DFT results

Y₄Ba₂Se₃S₃ (C2/m) | GGA-PBEsol | DOS near EF (about ±0.4 eV) 0.386 states/eV per atom | mixing enthalpy with respect to P3̄m1 BaY₂S₃ and P3̄m1 BaY₂Se₃ 13.55 meV atom⁻¹
GeO₂ (C2) | r²SCAN | high-frequency relative permittivity 2.61 | ionic dielectric constant 2.30 | index of refraction (n) 1.61 | birefringence 0.008 | normal-incidence reflectance below the band gap 0.055 | clamped-ion polarisability 4.04 Å³ per formula unit [measured: GeO2 (P42/mnm): electronic permittivity 4.1 (in the basal plane); GeO2 (amorphous): refractive index 1.606 (fused); GeO2 (hexagonal, P3121): size of the birefringence 0.04]
orthorhombic YCuS₂(100) on a cubic indium phosphide (110) substrate | r2SCAN+rVV10 with HSE06 band edges | Ev(YCuS₂) - Ev(InP) -0.85 eV | Ec(YCuS₂) - Ec(InP) 0.42 eV
Hf6SnSb2 (P-62m) | r²SCAN | interband contribution to ε2 at 3 eV 8.5 | interband contribution to ε2 at 5 eV 7.7
Cd₂OS (Cm), hole transport | r2SCAN+SOC (remark: The undoped crystal's own electrons and holes change the coefficient by 10 μV/K or more up to 10¹⁸ per cm³ at 600 K and up to 10¹⁹ at 900 K, and the second set's often at heavier doping and lower temperature too. Those values, of which some even have their sign reversed, hang on the gap, and on giving electrons and holes the same relaxation time. r2SCAN usually makes a gap too narrow. HSE06 gives these bands a gap of 1.19 eV) | Seebeck coefficient (1e+18 cm⁻³ doping, 900 K) -182 μV/K | Seebeck coefficient (1e+19 cm⁻³ doping, 900 K) 343 μV/K | Seebeck coefficient (1e+20 cm⁻³ doping, 900 K) 325 μV/K | Seebeck coefficient (1e+21 cm⁻³ doping, 900 K) 142 μV/K
C2H10N2OSe3W (P21/c) | r2SCAN+D3(BJ) | E_form -0.4 eV/atom
RuTi₃O₈ (Immm) | HSE | high-frequency relative permittivity 6.80 | index of refraction (n) 2.61 | birefringence 0.176 | normal-incidence reflectance below the band gap 0.199 | clamped-ion polarisability 19.8 Å³ per formula unit
Al₄CuPd₂ (P4/mmm) | r²SCAN | volume per atom 15 Å^3/atom
Bi2MgHfO6 (R3) | r²SCAN | Kurtz–Perry effective second-harmonic generation coefficient dKP 8.71 pm/V | largest second-harmonic generation d coefficient for all-parallel polarisations 12.0 pm/V | nonlinear optical Miller delta δM 0.121 pm/V
HgAs₂O₆ (P3̄1m) | PBEsol, with the gap widened to HSE06's | high-frequency dielectric constant with the band gap corrected to the HSE06 value 4.1 | static relative permittivity εr with the bandgap opened to match HSE06 13.3
NbTa₂AsP₂ (Amm2) | r²SCAN | calculated band-gap energy 0.0 eV
Ca₆Te₅ (C2/m), at a temperature of 300 K | r2SCAN+rVV10 | lattice thermal conductivity κL of an individual 100 nm crystallite along the a axis 2.9 W m-1 K-1 | lattice contribution to the thermal conductivity along b within one grain of size 100 nm 2.4 W m-1 K-1 | phonon thermal conductivity in the c direction inside one 100 nm grain 3.0 W m-1 K-1
Rb2KLuI6 (Fm-3m) | r2SCAN+rVV10 | avg. Bader vol. (Rb) 37.5 Å³ | avg. Bader vol. (K) 19.7 Å³ | avg. Bader vol. (Lu) 14.8 Å³ | avg. Bader vol. (I) 59.0 Å³
Al₂ZnS₄ (Fd3̄m), interstitial sulfur (Sᵢ) | r2SCAN with HSE06 band edges | ZPL (e⁻ capture at q = +1) 2.44 eV | dFC (electron capture, initial charge state +1) 0.59 eV | mean energy of the phonons coupled to electron capture by a center of charge +1 33 meV | lower limit on the Huang–Rhys factor for electron capture by a center of charge +1 18.0 | classical electron capture barrier ΔEb (initial charge +1) 1.44 eV | emission maximum assuming radiative electron capture by a center of charge +1 1.85 eV
BiGa₂Sb (I4̄2d) | r2SCAN+rVV10 | reflectance at 450 nm 40 % | reflectance at 550 nm 40 % | reflectance at 633 nm 46 % | reflectance at 650 nm 46 %
AlGaAg₆ (R3̄) | r²SCAN | first-neighbor distance r(Ag–Al) 2.71 Å | first-neighbor distance r(Ag–Ga) 2.71 Å